DFT results

NaCeP2Se6 (space group P21/c) / HSE06 / net moment 0.10 μB/atom
Sc4FeBi (space group C2/c) / r2SCAN / shear modulus 19.7 GPa / Young's modulus 53.0 GPa / Poisson ratio 0.35 / density 5.41 g/cm³ / hydrostatic bulk modulus 58.3 GPa / universal anisotropy index 7.6
Ag4BiSb (space group F-43m) / r2SCAN / mean Bader charge (Ag) -0.07 e / mean Bader charge (Bi) 0.29 e / mean Bader charge (Sb) 0.00 e
film of orthorhombic Si₂N₂O (100) on hexagonal InGaO₃ (0001) / r²SCAN+rVV10 / shortest distance across 1.63 Å
InMg₃Sn₄Sr₂ (space group P4̄m2) / r2SCAN / field gradient Vzz (Sr) -0.88 ×10²¹ V/m² / field gradient's asymmetry (Sr) 1 / quadrupole coupling size (Sr) 6.47 MHz / highest NQR line (Sr) 0.986 MHz / field gradient Vzz (In) -2.95 ×10²¹ V/m² / field gradient's asymmetry (In) 0.00
Sr2PtHfO6 (space group C2/m) / r²SCAN shifted to the HSE06 gap / refractive index at 589 nm (along b) 2.19 / refractive index at 589 nm (at 52° from a) 2.20 / refractive index at 589 nm (at 17° from c) 2.21
CoPt₄ (space group R3̄m) / r2SCAN / sizes of spin moments (with spin-orbit coupling, Co) 2.19 μB
HfSi₈Ti₂Zr (space group Pm), +0.8% biaxial strain in the (100) plane / PBEsol / volume 15.2 Å³/atom
hexagonal Mn5Si3 (space group P63/mcm) / r2SCAN / unscreened plasma energy of free electrons 3.36 eV / least unscreened plasma energy over polarisations 3.01 eV / lowest plasmon 19.92 eV / sunlight absorbed by an opaque piece 46 % / daylight through a 10 nm film 25 % / width of hyperbolic range 0.00 eV
ClKMoO₅P (space group P4/nmm) / r²SCAN+U / largest spin moment within a sphere 0.42 μB; vs expt.: ClKMoO5P (C2/m): ordered moment = 0.54 μB (for Mo, 1.5 K, neutron powder diffraction)
Ca2Pd4ZnSn3 (space group P-4m2) / r2SCAN / unscreened plasma energy of free electrons 5.20 eV / least unscreened plasma energy over polarisations 4.53 eV / lowest plasmon 11.65 eV / plasmonic quality −ε1/ε2 at 633 nm 1.2 / sunlight absorbed by an opaque piece 31 % / daylight through a 10 nm film 43 %
amorphous TiO2, Re on Ti's site, mean over sites / r2SCAN (remark: the same calculation in HSE06 failed its lab check; a learned potential made the glass) / transition level above valence band (+3/+2) 1.58 eV / transition level above valence band (+2/+1) 2.08 eV / transition level above valence band (+1/0) 2.43 eV / transition level above valence band (0/-1) 3.06 eV